Simulation summary

Q: What does r2SCAN give for TiZr3 (Pm-3m)?
A: The largest atomic magnetic moment is 0.94 Bohr magnetons, the magnetization is 0.00 T, the magnitude of the spin polarisation P at the Fermi energy is 0.00 % and the energy by which FM order is favored over the best competing order is -19 meV per magnetic atom.

Q: What does r2SCAN+U+rVV10 give for brannerite-type MnV2O6 (C2/m) (remark: the magnetic order is undecided)?
A: The largest atomic magnetic moment is 4.07 Bohr magnetons, the magnetization is 0.59 T and the energy by which FM order is favored over the best competing order is 0.0 meV per magnetic atom.

Task: estimate the r2SCAN result for MnMgGe (P-62m).
Answer: largest atomic magnetic moment 3.70 Bohr magnetons, magnetization 0.00 T, magnitude of the spin polarisation P at the Fermi energy 0.00 % and energy by which FM order is favored over the best competing order -131 meV per magnetic atom
As measured, MnMgGe (P4/nmm) has an ordered moment of 3.3 μB (for Mn, give or take 0.1, if the moments lie in the basal plane, at 2 K, by neutron diffraction).

Task: estimate the r2SCAN result for cubic Ti3Sb.
Answer: largest atomic magnetic moment 0.59 Bohr magnetons, magnetization 0.42 T, magnitude of the spin polarisation P at the Fermi energy 3 % and energy by which FM order is favored over the best competing order 13 meV per magnetic atom

Q: What does r2SCAN give for CoLaSb2 (P4/nmm)?
A: The largest atomic magnetic moment is 1.46 Bohr magnetons, the magnetization is 0.00 T, the magnitude of the spin polarisation P at the Fermi energy is 0.00 % and the energy by which FM order is favored over the best competing order is -23 meV per magnetic atom.

Q: What does r2SCAN+rVV10 give for GaWMn2 (Fm-3m)?
A: The largest atomic magnetic moment is 3.23 Bohr magnetons, the magnetization is 1.09 T, the magnitude of the spin polarisation P at the Fermi energy is 12 % and the energy by which FM order is favored over the best competing order is 93.6 meV per magnetic atom.